* 6H SiC(10-10) on Pnma CaSc2O4(101): r2SCAN+rVV10 with HSE06 band edges band offset VBM(SiC) − VBM(CaSc2O4) 2.13 eV, band offset CBM(SiC) − CBM(CaSc2O4) -0.15 eV
* InSn2Cl5(112) surface [#140]: r2SCAN+rVV10 surface energy per unit area 0.25 J m-2
* Cr4As3 [#8]: r2SCAN closest Cr–As contact distance 2.53 Å
* CuCdAlS3 [#8]: PET-OMAD-S (machine-learned potential) lowest ω_opt(Γ) (< 0 if imaginary) 57.86 cm-1
* NaCdP [#187]: LDA formation enthalpy -0.23 eV/atom
* CaAu2F8 [I422], at 600 K: r2SCAN size of cubic forces relative to harmonic forces in per cent for classical thermal motion 24, % of heat-carrying phonon scattering from 4ph processes 21, wave-like tunneling share of κL in percent 26
* Mg3MnAu6 [#11]: r2SCAN average QTAIM charge of Mg 1.63 e, average QTAIM charge of Mn 0.94 e, average QTAIM charge of Au -0.97 e
* GeAs [R3m]: r2SCAN+rVV10 calculated bandgap energy 0.00 eV; vs lab value: GeAs (monoclinic layered, C2/m): band gap 0.8 eV (single crystal, 77 K, scanning tunnelling spectroscopy)
* InGaPSb [#25], +3% uniaxial strain along [100], other dimensions held: PBEsol+D3(BJ) calculated bandgap energy 0.00 eV
* Be2SnSiAs4 [#82], +1.6% biaxial strain in the (110) plane: r2SCAN+rVV10 cell volume per atom 20.9 A^3/atom
* LaMg11In [C2/m]: r2SCAN colour parameter L* 89, color coordinate a* 2, yellowness (b*) 0.00, CIELAB chroma C* 2
* K3Nd2TmSe6 [#12]: r2SCAN+rVV10 shifted to the HSE06 gap static refractive index n(0) 2.29, high-frequency dielectric constant ε∞ 5.23, RI at 589 nm 2.44, Δn (long-wavelength limit) 0.135, optical anisotropy Δn (589 nm) 0.188, Vd 10
* Rb2SnTe3 [#2]: r2SCAN+rVV10 me* (18° from [001]) 0.97 m0, conduction-band effective mass at 18° from [11−1] 1.2 m0, conduction-band effective mass at 16° from [1−10] 2.8 m0
* CaAu2(SO4)4 [#12]: r2SCAN hole Fröhlich coupling constant 10.8, effective LO phonon energy ħω_LO 53 meV
* D022 HfGa3(101) surface, half a layer of Ga termination above Ga and Hf: r2SCAN out-of-plane displacement of outer gallium atoms (positive away from the slab centre) -0.25 Å
* NaInSe2 [#164]: HSE06 formation enthalpy -0.92 eV/atom